DFT results

PtTe2 (#62) | r2SCAN+rVV10 | hyperbolic spectral bandwidth Δ(ħω): 0.00 eV | average imaginary part of the interband relative permittivity (800–2500 nm): 38
Mg2MnCl6 (C2/m), spins ferromagnetic | DFT-PBEsol (remark: doubtful: it includes the strain energy of another functional's geometry) | formation enthalpy: -1.64 eV/atom
La8Bi3Te4Se (#166) | r2SCAN+rVV10 | K0: 59 GPa
BaTeO3 (#4) | DFT (r2SCAN) | theoretical min. direct gap (incl. SOC): 4.23 eV [experiment: BaTeO3 (P21/m): smallest direct gap 3.8 eV (powder, diffuse reflectance)]
V4InGaC2 (#187) | DFT (r2SCAN) | K0: 177 GPa
Zn2Sn2Sb3As (#5) | r2SCAN+rVV10 | shear modulus G: 28.8 GPa | E-modulus: 73.2 GPa | Poisson's ratio: 0.27 | density: 5.70 g/cm^3 | bulk modulus of elasticity: 53.2 GPa | AU: 0.55
Cd2Hg2ZnS5 (#8) | hybrid DFT (HSE06) | theoretical largest energy gap near the Fermi level: 1.445 eV | theoretical HOMO-LUMO energy gap ΔEHL: 1.445 eV
Y2FeAlO6 (#14) | r2SCAN+U | electron effective mass: 16.00 m_0
rutile-type CaBr2 (#136) | r2SCAN+rVV10 | theoretical direct band gap: 4.95 eV
La2NiSn3 (#8) | DFT (r2SCAN) | stiffness matrix element C46: -8.1 GPa
Y5ScAg4 (P4/mmm) | DFT (r2SCAN) | ρ × λ (worst axis): 95.6 ×10⁻¹⁶ Ω m²
La2GaAlO6 (#12), T = 300 K | DFT (r2SCAN) | lattice thermal conductivity along the a axis within a single 100 nm grain: 3.7 W/(m·K) | intragrain lattice thermal conductivity along b for a grain size of 100 nm: 4.6 W/(m·K) | κL ∥ c (within one 100 nm grain): 4.4 W/(m·K)